DFT results

Calculations on AsInSZn (R3m, no. 160) with strained cells' levels (r2SCAN, without spin-orbit coupling) yield a hole deformation potential of 3.6 eV. Calculations on V_{N}⁰ (next to 4 Al) in Al₂GaN₃ (I4̄m2, no. 119) (54 atoms per supercell, pure elements as reference) with PBEsol yield a defect formation energy of 5.8 eV. Calculations on C₂MgO₆Sn (R3̄, no. 148) with r2SCAN yield an energy above the hull (EAH) of 101 meV/atom, a cohesive energy of 5.49 eV per atom, a mass density of 3.83 g/cc and a formation energy with SOC of -1.766 eV per atom. Calculations on Ru₅Si₄Zn (P4/mmm, no. 123) with r2SCAN yield an imaginary part of the interband dielectric function at 3 eV of 14 and an imaginary part of the interband dielectric function at 5 eV of 7.3. With r2SCAN, we obtain for Cd2SeTe (P3m1) a bulk modulus of 44 GPa. With Boltzmann equation in the hybrid HSE06, we obtain for La₂LiO₆V (P1̄, no. 2) (temperature: 300) a Tr(κph)/3 at 300 K at the HSE06 level of 3.58 W m-1 K-1, a lattice thermal conductivity along the least conductive direction at 300 K (BTE, HSE06) of 2.02 W m-1 K-1, a ratio of largest to smallest principal lattice thermal conductivity at 300 K from the phonon Boltzmann equation at the HSE06 level of 2.30, a mean relative phonon linewidth at 300 K (HSE06) of 2.3 % and a coherence (tunnelling) conductivity normalised to total κL at 300 K (HSE06 + BTE) of 13.00 %. In experiments on AlLi3N2 (Ia-3), the density is 2.33 g/cm³ (cubic, experimental). Calculations on AlLi₃N₂ (Ia3̄, no. 206) with r2SCAN yield a mass density of 2.41 g/cc, an energy relative to competing phases of -154 meV/atom and a cohesive energy of 3.98 eV per atom. Calculations on hexagonal zinc sulfide (101̄0) [4H polytype] grown on h-YInO₃(112̄0) with r2SCAN+rVV10 yield a work of separation of 1.53 J/m2, a smallest cross-interface atomic separation of 1.94 Å and an interface dipole potential step ΔV of 1.28 eV. Experimentally, Te2Zr (P-3m1) has a = 3.945, c = 6.624 Å and a density of 6.38 g/cm³. Calculations on CdI2-type Te₂Zr with r2SCAN+D3(BJ) yield a unit-cell parameter a of 3.983 Å, a c lattice constant of 6.712 Å, a mass density of 6.239 g/cc, an avg. NN distance rNN of 2.901 Å and an avg. distance from Te to its 3 NNs of 2.901 Å. With r2SCAN, we obtain for CCoRh₂Sc (P4/mmm, no. 123) a largest local spin moment inside an integration sphere of 0.88 μB. With r2SCAN, we obtain for GaMo₃Ti₄ (Pmmm, no. 47) a ρλ along the worst axis of 21.8 ×10⁻¹⁶ Ω m². With r2SCAN+rVV10 shifted to the HSE06 gap, we obtain for Al₂As₂Sr (R3̄m, no. 166) an ordinary refractive index at 589 nm of 3.66 and a c-axis refractive index at 589 nm of 4.20. With r2SCAN + SOC, we obtain for CB electrons in Al₂SeSi (I4̄2d, no. 122) a (S²σ/τ)_max at T = 300 K subject to abs(S) ≥ 100 μV/K of 6.4 ×10¹⁰ W/(m K² s). With r2SCAN, we obtain for Mg₄S₃Se₂Zn (R3m, no. 160) (+1% biaxial strain in (0001), no Poisson relaxation) a lowest ω_opt(Γ) (< 0 if imaginary) of 38.67 cm-1, an orientationally averaged electronic relative permittivity εr,∞ of 4.318, a n_avg (long-wavelength limit, mean over directions) of 2.078 and a birefringence (ne − no) of -0.047. With rVV10, we obtain for C₂₀H₁₇N₃O₃ (P1, no. 1) (under 1.5 GPa pressure) a longest center-to-vertex distance in the C coordination polyhedron of 1.505 Å and a (V − V0)/V0 of -8.116 %. With r2SCAN+rVV10 with HSE06 band edges, we obtain for a β-PbF₂(111)/cubic gallium arsenide (111)B heterostructure, fit 2 an Ev(PbF₂) - Ev(GaAs) of -3.79 eV and an Ec(PbF₂) - Ec(GaAs) of 0.328 eV. With r2SCAN, we obtain for 99Ru Mössbauer spectroscopy of GeRu₂Zn₂ (P4/mbm, no. 127) an isomer shift (IS) at the Ru site relative to Ru metal of -0.51 mm/s, a Ru quadrupole coupling constant of 0.29 mm/s, an electric field gradient (EFG) Vzz at ruthenium nuclei of 3.75 ×10²¹ V/m² and an EFG asymmetry (Ru) of 0.24. With r2SCAN, we obtain for AsGePZn (I2₁2₁2₁, no. 24) a C44 of 63.9 GPa, a C55 of 62.9 GPa and a C66 of 62.8 GPa. With r2SCAN+U and HSE06, we obtain for Co2Si(P2O7)2 (C2/c) an optical permittivity ε_opt of 2.63, a lattice contribution to the permittivity ε_latt of 3.44, a refractive index n of 1.62, an optical birefringence of 0.021, a below-gap reflectance of 0.056 and a clamped-ion polarisability of 21.1 Å³ per formula unit. Calculations on CaCu₂Zr (P4/mmm, no. 123) with r2SCAN yield an imaginary part of the interband dielectric function at 0.5 eV of 62, an imaginary part of the interband dielectric function at 0.75 eV of 30, an imaginary part of the interband dielectric function at 1 eV of 27, an imaginary part of the interband dielectric function at 1.25 eV of 15, an imaginary part of the interband dielectric function at 1.5 eV of 11 and an imaginary part of the interband dielectric function at 2 eV of 14. Calculations on C₁₇H₉ClO₃ (P1̄, no. 2) with r2SCAN+rVV10 yield an energy above the hull (EAH) of 265 meV/atom, a cohesive energy of 5.53 eV per atom and a mass density of 1.53 g/cc. Calculations on the (112) surface of Sc5Sb4S (I4/mmm) with r2SCAN yield an E_vac − EF of 4.1 eV. With r2SCAN, we obtain for Be₂La₂O₅ (C2/c, no. 15) a first-order pressure coefficient of the electronic gap of -2.3 meV/GPa, a computed volumetric deformation potential of the energy gap of 0.34 eV, a computed direct band gap deformation potential ∂Eg,dir/∂ln V of -1.08 eV and a modulus of hydrostatic compression of 150 GPa. Calculations on AcIn₂Mg₄ (R3̄m, no. 166) with r2SCAN yield a distance between the nearest magnesium and indium atoms of 2.90 Å and a distance between the nearest actinium and indium atoms of 3.51 Å. Calculations on B₂InIr₅Y₂ (P4/mbm, no. 127) with r2SCAN yield a ρλ along the worst axis of 55.9 ×10⁻¹⁶ Ω m². Calculations on V_{Ge} in wurtzstannite Cu₂GeHgS₄ with HSE06 (remark: further charges may be stable) yield a transition level ε(+2/0) measured from the VBM of 0.57 eV, a transition level ε(+2/0) measured down from the CBM of 0.61 eV, a transition level ε(0/-2) measured from the VBM of 0.73 eV and a transition level ε(0/-2) measured down from the CBM of 0.46 eV. With r2SCAN, we obtain for Ba₂Ga₄Ge₃In (P4̄m2, no. 115) an occupation n_5p per Ba atom of 5.9, a normalized first moment of the occupied Ba 5p projected density of states about EF of -14.23 eV, an occupation n_5s per In atom of 1.2, a normalized first moment of the occupied In 5s projected density of states about EF of -5.79 eV, an occupation n_5p per In atom of 2.1 and a normalized first moment of the occupied In 5p projected density of states about EF of -3.63 eV. With PBEsol, we obtain for Pb₃S₄Sr (R3̄m, no. 166) (-0.5% strain applied along the [11̄00] axis) (remark: doubtful) an orientationally averaged electronic relative permittivity εr,∞ of 10.87 and a n_avg (long-wavelength limit, mean over directions) of 3.297. With r2SCAN, we obtain for Ba₃Sn (P6₃/m, no. 176) an average volume per atom of 46 Å³/atom. With MACE-MPA-0 (machine-learned potential), we obtain for CdZn₅ (Cmmm, no. 65) an average volume per atom of 16 Å³/atom. With r2SCAN, we obtain for LaO₁₂Ta₄ (Im3̄m, no. 229) an E_form of -3.1 eV per atom. With MACE-MPA-0 (machine-learned potential), we obtain for CaMgSe₂ (P4/mmm, no. 123) a lowest ω_opt(Γ) (< 0 if imaginary) of 68.27 cm-1.